compound	symmetry	case	method	remark	result	measured
Mg5Zn4	C2/m	-	r²SCAN	-	dip position in the reflection spectrum 650 nm; reflectance at the dip minimum 77 %	-
tetragonal TiAl3 (112) contact to tetragonal Sr3SiO5 (110)	-	-	r2SCAN+rVV10 with HSE06 band edges	this method failed a lab check: a barrier's change between two metals on one substrate	electron barrier height 2.67 eV; hole barrier height 2.95 eV	-
β-Ga2O3 (100) covered by Ta2Si	-	-	r²SCAN	-	γ_int -0.42 J m-2	-
Au3 Pt1 Ru2 V2	Fmmm	-	SevenNet-l3i5 (machine-learned potential)	doubtful: the cell and its end members may not have kept one structure	mixing enthalpy with respect to P4/mmm VRuPt2 and P4/mmm VRuAu2 9.081 meV per atom	-
Fe3 Pt1 Ti4	P4/mmm	-	r2SCAN with spin–orbit coupling	-	magnetic anisotropy energy density -0.54 MJ/m³; magnetic anisotropy energy (MAE) -0.13 meV per magnetic atom; spin magnetization μ₀M 0.18 T	-
AuInSe2	I-42m	at 300 K	r2SCAN+rVV10	-	frequency ω at which the normalized cumulative κ_L of 100 nm grains reaches 50% 27 cm⁻¹; frequency ω at which the normalized cumulative κ_L of 100 nm grains reaches 90% 64 cm⁻¹	-
Rb2LaBiSe4	P2/m	-	r2SCAN+rVV10	-	CBM effective mass 0.38 m₀	-
ordered Cs0.5Li0.5BeI1.5Br0.5Cl	P1	-	r2SCAN, static, by perturbation theory	-	static powder SHG coefficient 1.88 pm/V; maximum static nonlinear optical coefficient d over all directions for parallel polarisations 3.94 pm/V	-
ordered Zr0.5Ti0.5GeO4	Cm	neutral oxygen vacancy (VO) (site 2 of 8), vs. pure elements, 36 atoms/cell	PBEsol	-	defect formation enthalpy ΔH_f 3.30 eV	-
indium monosulfide (InS)	I4/mmm	S 2p core-level photoemission, reference: 2H-TaS2, in space group 194	r²SCAN	-	VBM-referenced binding energy (BE) 161.11 eV; core-level shift (CLS) 0.30 eV; ΔBE (initial-state contribution) 0.19 eV; core-hole screening contribution to the binding energy shift 0.11 eV	-
Ag2In2TeSe3	C2	-	HSE06	-	calculated bandgap energy 0.93 eV	-
tetragonal germanium dioxide	-	-	AM05	-	C33 537 GPa; C44 142 GPa; C66 238 GPa	C33 599.4 GPa (single crystal, ultrasonics), C44 161.5 GPa (rutile structure, 298 K), C66 258.4 GPa (single crystal, ultrasonics)
Ba1 Bi2 Mn2	P-3m1	-	WC	not the ground state	magnetic moment per atom 1.89 μB/atom	-
Sn1 Te4 V1	C2/m	-	r2SCAN+rVV10	-	5s orbital population per Sn atom (occupied states) 1.5; occupied Sn 5s band center relative to the Fermi level -7.28 eV; 5p orbital population per Sn atom (occupied states) 2.2; 3d orbital population per V atom (occupied states) 3.8; occupied V 3d band center relative to the Fermi level -1.45 eV; 5s orbital population per Te atom (occupied states) 1.8	-
Cr2 Mg1 Se4	C2/m	-	r²SCAN	-	shear modulus of elasticity 36 GPa; modulus of elasticity 91 GPa	-
ordered Cs0.5K1.5AuH3	P-3m1	-	r²SCAN	-	in-plane (ab) electron effective mass 0.77 m₀; electron effective mass along [001] 0.93 m₀	-